First-principles data

r2SCAN meta-GGA gives natroxalate (Na₂C₂O₄) an isochoric heat capacity CV at T = 50 K of 26.4 J/(mol K), an isochoric heat capacity CV at T = 100 K of 68.8 J/(mol K), an isochoric heat capacity CV at T = 200 K of 110.4 J/(mol K), an isochoric heat capacity CV at T = 298 K of 132.0 J/(mol K), an isochoric heat capacity CV at T = 600 K of 166.4 J/(mol K) and an isochoric heat capacity CV at T = 1000 K of 184.0 J/(mol K). Experiment gives it a heat capacity of 130 J/(mol K) (281 K, quoted from the NIST WebBook).
r2SCAN meta-GGA gives Sr2Ca2Bi2Cu3O10 (I4/mmm) an E above hull of 81 meV atom⁻¹, an atomisation energy per atom of 4.62 eV per atom, a DOS at EF of 0.11 per eV per atom, a bare linear specific-heat coefficient γb of 4.9 mJ/(mol K²), a mass density of 6.46 g/cm^3 and a formation energy E_f calculated with spin–orbit coupling (SOC) of -1.825 eV per atom. Experimentally, it has a density of 6500 kg/m³ (Bi2223).
PBEsol+DMFT predicts that Co2PtTiGe (Amm2) (at 6 GPa) has a Sommerfeld constant of 46.850 mJ/(mol K²).
PBEsol+DMFT predicts that tetragonal Fe₂RuCr (P4/mmm) (under uniaxial strain of +1.6% in the [110] direction) has a Sommerfeld constant of 20.756 mJ/(mol K²).
r2SCAN, harmonic, at constant volume predicts that orthorhombic ordered Cu₂Te₂.₅S₀.₅ (Pmmn) (element: Cu) has a Cv (r2SCAN, harmonic, T = 298 K) of 120.5 J/(mol K).
r2SCAN meta-GGA predicts that hexagonal Sn₆Ta₆Ca (P6/mmm) has an E above hull of 21 meV atom⁻¹, an atomisation energy per atom of 5.49 eV per atom, a DOS at EF of 0.38 per eV per atom, a bare linear specific-heat coefficient γb of 11.8 mJ/(mol K²), a mass density of 10.98 g/cm^3 and a formation energy E_f calculated with spin–orbit coupling (SOC) of -0.164 eV per atom.
r2SCAN+rVV10 predicts that monoclinic GeBr₂F₁₀ (P2₁/c) has an isochoric heat capacity CV at T = 50 K of 73 J/(mol K), an isochoric heat capacity CV at T = 100 K of 142 J/(mol K), an isochoric heat capacity CV at T = 200 K of 225 J/(mol K), an isochoric heat capacity CV at T = 298 K of 265 J/(mol K), an isochoric heat capacity CV at T = 600 K of 306 J/(mol K) and an isochoric heat capacity CV at T = 1000 K of 317 J/(mol K).
r2SCAN meta-GGA gives tetragonal Ni₂ErSi₂ (I4/mmm) an E above hull of 0.0 meV atom⁻¹, a DOS at EF of 0.60 per eV per atom, a bare linear specific-heat coefficient γb of 7.05 mJ/(mol K²) and a mass density of 7.80 g/cm^3.
r2SCAN meta-GGA predicts that tetragonal BiGa₂Zr₅ (I4/mcm) has an E above hull of 24 meV atom⁻¹, an atomisation energy per atom of 5.11 eV per atom, a DOS at EF of 0.91 per eV per atom, a bare linear specific-heat coefficient γb of 17.20 mJ/(mol K²), a mass density of 7.85 g/cm^3 and a formation energy E_f calculated with spin–orbit coupling (SOC) of -0.546 eV per atom.
PBEsol+DMFT gives hexagonal MnCo₄Fe (P6/mmm) (under uniaxial strain of -1.2% in the [0001] direction) a Sommerfeld constant of 64.92 mJ/(mol K²).
r2SCAN meta-GGA gives cubic PdTi₃N (Pm3̄m) an E above hull of 15 meV atom⁻¹, an atomisation energy per atom of 5.70 eV per atom, a DOS at EF of 0.43 per eV per atom, a bare linear specific-heat coefficient γb of 5.05 mJ/(mol K²) and a mass density of 6.40 g/cm^3.
r2SCAN meta-GGA gives tetragonal Ga₂InSc₅ (I4/mcm) an E above hull of 12 meV atom⁻¹, an atomisation energy per atom of 4.10 eV per atom, a DOS at EF of 0.56 per eV per atom, a bare linear specific-heat coefficient γb of 10.64 mJ/(mol K²) and a mass density of 4.54 g/cm^3.